According to PBEsol, B8P7N (P3m1) (remark: doubtful) has a static permittivity of 9.6.
According to a test of r2SCAN's magnetic order (no splitting calculated), NaMnSb (P4/nmm) has a mean altermagnetic splitting in HSE06 of 0.000 eV.
At the r2SCAN level, Na2Sr6N3 (R-3m) shows a density of 2.94 g/cm³, an energy above competing phases of 3 meV/atom, a cohesive energy of 3.04 eV/atom and a states at Fermi level of 0.32 per eV per atom.
According to PBEsol, Na2HgO2 (I4/mmm) has a volume of 15.4 Å³/atom. Experiment gives Na2HgO2 (I4/mmm) a volume of 15.58 Å³/atom (diffraction).
At the r2SCAN level, TlSr2O3Cl (P-6m2) shows a density of 5.54 g/cm³.
According to r2SCAN+rVV10, CaAu3P2 (P63/mmc) has a calculated band gap of 0.00 eV.
At the PET-OMAD-S+D3(BJ) (machine-learned potential) level, a sheet of WMoSe4 (Pmma) (3 layers) shows a cleavage energy of 0.92 J/m2.
At the PBEsol level, zinc-blende CdS (F-43m) shows a volume of 24.8 Å³/atom. In the lab, CdS (F-43m) shows a volume of 24.81 Å³/atom (diffraction).
At the r2SCAN+rVV10 level, RbNaPb2Se3 (P-1) shows a density of 5.70 g/cm³, an energy above competing phases of 38 meV/atom and a cohesive energy of 3.23 eV/atom.
At the r2SCAN+U level, SrCa3MnO5 (P2_1/m) shows a calculated least direct gap of 3.22 eV.
At the r2SCAN+rVV10 level, ThS2I2 (C2/m) shows a density of 4.94 g/cm³ and an energy above competing phases of 31 meV/atom.
According to r2SCAN+U+rVV10, CaMnInO4 (P2_1) has a density of 5.57 g/cm³ and an energy above competing phases of 38 meV/atom.
At the r2SCAN level, LiInS2 (lithium thioindate) (Pm) shows a density of 3.39 g/cm³, an energy above competing phases of 25 meV/atom and a cohesive energy of 3.58 eV/atom. Experimentally, LiInS2 (Pna21) has a density of 3.44 g/cm³ (single crystal, annealed, rose-coloured).
At the r2SCAN level, K3Mg2Cl7 (I4/mmm) shows an electronic permittivity of 2.55.
At the PBE0 level, LuVSe4 (I4_1/amd) shows a calculated band gap of 1.67 eV.
According to r2SCAN+SOC, HfZrTi2N4 (P4mm) has a calculated band gap of 0.00 eV.
At the r2SCAN level, CuGe2P2 (I4_1/amd) shows an energy of formation of -0.07 eV/atom.
According to PBE, BaSrTi2O6 (P4/mmm) (+1% uniaxial strain along [001], other dimensions held) has an energy relative to the unstrained cell of 0.975 meV/atom and a uniaxial stress, positive in tension of 2.772 GPa.
According to r2SCAN, for the best-conducting or the mean polarisation, Li4PdPt3 (P-6m2) has an energy of the lowest plasmon for the best-conducting or the mean polarisation of 10.19 eV.
According to rSCAN, Sc4CuAu3 (Im-3m) (remark: doubtful: it includes the strain energy of another functional's geometry) has an energy of formation of -0.73 eV/atom.
At the r2SCAN+rVV10 level, LiInSe2 (lithium indium diselenide) (Pna2_1) shows a volume of 25.9 Å³/atom.
At the r2SCAN level, K2MoO3F2 (Pna2_1) shows an energy of formation of -2.59 eV/atom.
According to PBE, L12 trinickel silicide has a lowest optical phonon at the zone centre (negative if imaginary) of 194.4 cm⁻¹.
According to r2SCAN, TaOsGe (Ima2) has a bulk modulus of 247 GPa.
At the r2SCAN level, Co2NiB (Pnma) shows a net moment of 0.82 μB/atom.
At the PBEsol level, TaZr2TiN4 (P4/mmm) shows a phonon-limited resistivity at 300 K of 25.0 μΩ cm.
At the PBEsol level, InN (indium nitride) ((0001)-plane biaxial strain: +3%) shows a shear modulus (Hill average) of 53.89 GPa, a Young's modulus (Hill average) of 139.5 GPa, an elastic constant C11 of 193.2 GPa, an elastic constant C12 of 81.17 GPa, an elastic constant C13 of 75.34 GPa and an elastic constant C33 of 170.6 GPa. When InN (P63mc) is measured, the C11 is 225 GPa (film, grazing-incidence inelastic x-ray scattering), the C13 is 108 GPa (film, grazing-incidence inelastic x-ray scattering) and the C33 is 265 GPa (film, grazing-incidence inelastic x-ray scattering). When unstrained InN (wurtzite, P63mc) is measured, the C12 is 104 GPa (300 K).
At the PBE level, Hf2OsB2 (P4/mbm) (without spin polarization) shows an energy of formation of -0.80 eV/atom.
At the r2SCAN level, La5Rh3Sb2 (I2_13) (without spin polarization) shows a density of 7.89 g/cm³, a cohesive energy of 5.05 eV/atom and a states at Fermi level of 0.49 per eV per atom.
At the PBEsol level, SrCaF4 (R-3m) ((0001)-plane biaxial strain: -1.5%) shows a volume of 14.3 Å³/atom.
According to r2SCAN+U, CrV2O7 (C2) has a magnetisation of 0.18 T and a lead of parallel spins over the best other order of 6 meV per magnetic atom.
At the the learned potential PET-OMATPES, at its own relaxed structure and not DFT's level, Rb2CrI4Br (I4mm) shows a volume, as a learned potential alone relaxes it of 42.89 Å³ per atom, a formation energy, as a learned potential alone relaxes it of -1.280 eV per atom and an energy above rivals, as a learned potential alone relaxes it of 52 meV per atom.